First-principles data

Q: What does r2SCAN0 give for TlAgTe2 (space group I-4m2)?
A: The formation energy is -0.03 eV/atom.
In the lab, it shows a formation enthalpy of -71.51 kJ/mol (298 K, EMF).

Task: estimate the r²SCAN result for perovskite NdRhO3 (space group Pnma).
Answer: nearest neighbours (Rh–O) 2.04 Å and nearest neighbours (Nd–O) 2.32 Å

Task: estimate the r2SCAN with spin–orbit coupling result for mobile electrons in CoPdP (space group P4/nmm) (remark: The undoped crystal's own electrons and holes change the coefficient by 10 μV/K or more up to 10²¹ per cm³ at 300 K, up to 10²¹ at 600 K and up to 10²¹ at 900 K, and the second set's often at heavier doping and lower temperature too. Those values hang on the overlap, and on giving electrons and holes the same relaxation time. r2SCAN can close a real gap. HSE06 gives these bands no gap).
Answer: Seebeck coefficient at 600 K (doping 1e+18 per cm³) -37 μV/K, Seebeck coefficient at 600 K (doping 1e+19 per cm³) -38 μV/K, Seebeck coefficient at 600 K (doping 1e+20 per cm³) -39 μV/K and Seebeck coefficient at 600 K (doping 1e+21 per cm³) -47 μV/K

Q: What does r2SCAN+rVV10 give for Ba3TeSe2 (space group P-3m1) (at 300 K)?
A: The frequency below which heat is carried (50%) is 52 cm-1 and the frequency below which heat is carried (90%) is 88 cm-1.

Task: estimate the r²SCAN result for Zr3TiO8(001) (space group I-42m) (terminated by 2 O over ZrTi and, on the other side, terminated by 2 O over 2 Zr).
Answer: mean surface energy 1.29 J/m², filled surface states above valence top 0.42 eV and mean tensile surface stress averaged over directions 2.7 N/m

Task: estimate the HSE06 result for alpha-Mg2V2O7 (space group P21/c).
Answer: calculated least direct gap 4.80 eV and calculated band gap with spin-orbit coupling 4.78 eV

Task: estimate the r2SCAN+rVV10 result for an orthorhombic AlInN2(100) [wurtzite (11-20)]/cubic InP(110) junction.
Answer: work of separation 1.39 J/m², shortest distance across 1.77 Å and interface dipole -0.876 eV

Q: What does r2SCAN with HSE06's shift give for non-crystalline B-H (38 at.% H, balance B, mass density 1.888 g cm⁻³) (remark: a learned potential made the glass; this method failed a lab check: refractive index)?
A: The refractive index at 633 nm is 2.742.

Q: What does r2SCAN+rVV10 give for P42/mnm TiO2(100) on P213 RuSi(100)?
A: The work of separation is 0.80 J/m², the shortest distance across is 1.73 Å and the interface dipole is 0.95 eV.

Q: What does r²SCAN give for SrRh3Ge2 (space group P6/mmm)?
A: The elastic constant (C11) is 229 GPa, the elastic constant (C12) is 69.0 GPa, the elastic constant (C13) is 110 GPa, the elastic constant (C33) is 295 GPa and the elastic constant (C44) is 80.9 GPa.

Task: estimate the r²SCAN result for Y2PtAg (space group P21/m).
Answer: states at Fermi level with spin-orbit coupling 0.59 per eV per atom

Q: What does r2SCAN and r2SCAN+rVV10 give for NaTbSe2 (space group R-3m)?
A: The static dielectric constant is 13.2.

Q: What does r²SCAN give for Ag4ZnIn7 (space group P-3m1)?
A: The electrons per atom (filled shells, Ag 4d) is 9.8, the band centre from the Fermi level (filled shells, Ag 4d) is -5.14 eV, the electrons per atom (filled shells, Zn 3d) is 10, the band centre from the Fermi level (filled shells, Zn 3d) is -7.57 eV, the electrons per atom (filled shells, In 5s) is 1.3 and the band centre from the Fermi level (filled shells, In 5s) is -5.16 eV.

Q: What does r²SCAN give for Ca2Cu2Sn3 (space group C2/m)?
A: The interband ε2 (3 eV) is 11 and the interband ε2 (5 eV) is 6.1.

Task: estimate the r²SCAN result for Ce2SbON (space group I-4m2).
Answer: field gradient Vzz (Sb) -9.75 ×10²¹ V/m², field gradient's asymmetry (Sb) 0.00, quadrupole coupling size (Sb) 128 MHz, highest NQR line (Sb) 38.4 MHz, field gradient Vzz (O) 0.29 ×10²¹ V/m² and field gradient's asymmetry (O) 0.00

Q: What does r²SCAN give for Ac2HgO4 (space group C2/m)?
A: The mean Bader basin volume (Hg) is 27.5 Å³, the mean Bader basin volume (Ac) is 22.2 Å³ and the mean Bader basin volume (O) is 15.9 Å³.

Q: What does PBEsol give for Pd2S3 (space group R-3)?
A: The volume is 18.0 Å³/atom.

Task: estimate the r2SCAN+rVV10 result for Rb2MgTe2 (space group Ibam).
Answer: vibrational free energy (50 K) 17 meV/atom, vibrational free energy (100 K) 8 meV/atom, vibrational free energy (200 K) -25 meV/atom, vibrational free energy (298 K) -69 meV/atom, vibrational free energy (600 K) -249 meV/atom and vibrational free energy (1000 K) -547 meV/atom

Task: estimate the MACE-MPA-0 (machine-learned potential) result for CaTiSnO5 (space group C2/c) (remark: doubtful: it relaxed to a cell whose proportions differ from the given one's by over 8%).
Answer: volume 14.5 Å³/atom

Task: estimate the r2SCAN+D3(BJ) result for a neutral S vacancy (next to 1 Hf and 2 V) in Hf2VSnS8 (space group P2/m) (36-atom cell).
Answer: mean outward shift of the defect site's first shell of neighbours 0.459 Å and largest shift of a host atom 0.519 Å

Q: What does r2SCAN+rVV10 give for a cubic CoSi2(111)/face-centered cubic Al(111) junction?
A: The work of separation is 2.18 J/m², the shortest distance across is 2.45 Å and the contact potential is 1.10 eV.

Task: estimate the PET-OMAD-S (machine-learned potential) result for Mo3Ta2NbC6 (space group P-3m1).
Answer: lowest optical phonon at the zone centre (negative if imaginary) -69.53 cm⁻¹

Task: estimate the PBEsol+SOC result for FeV2InN (space group P4/mmm) (on the lattice of FeCo2InN).
Answer: density of states within about 0.2 eV of the Fermi level 0.904 states/eV per atom, largest spin moment on one atom 1.429 μB and largest orbital moment on one atom, in size 0.064 μB

Task: estimate the r2SCAN+rVV10 result for a cubic GeTe(110)/tetragonal Bi2O2Se(103) junction.
Answer: work of separation 0.581 J/m², shortest distance across 1.91 Å and interface dipole 0.718 eV

Q: What does r2SCAN+U give for CoFe3Rh8O16 (space group P-4m2)?
A: The volume is 11.2 Å³/atom.

Q: What does HSE06 give for Sr4GaMoO8 (space group Cmmm)?
A: The sizes of the largest moments within atomic spheres (Mo) is 0.50 μB.

Task: estimate the r²SCAN result for FrCuH4 (space group C2/m).
Answer: distance to the next valence band 0.97 eV

Q: What does LDA give for SrCaSi (space group P42/mmc) (remark: without LO-TO splitting)?
A: The highest zone-center phonon frequency is 232 cm-1.

Task: estimate the r²SCAN result for Sc2CuZn (space group Fm-3m).
Answer: bulk modulus 89 GPa

Task: estimate the r²SCAN result for Ba2UCrO6 (space group P4/mmm) (P4/mmm site ordering, fraction of unlike pairs = 33%).
Answer: net magnetic moment 0.40 μB/atom

Task: estimate the r²SCAN result for Zr8C4O3 (space group C2/m).
Answer: bulk modulus 201 GPa

Q: What does r²SCAN give for Sc3Pd4Al2 (space group P-3m1)?
A: The plasma frequency is 3.01 eV, the rms Fermi velocity is 3.17 ×10⁵ m/s, the resistivity times mean free path is 18.5 ×10⁻¹⁶ Ω m², the lowest plasma frequency is 2.34 eV, the highest plasma frequency is 3.30 eV and the resistivity times mean free path along best axis is 15.9 ×10⁻¹⁶ Ω m².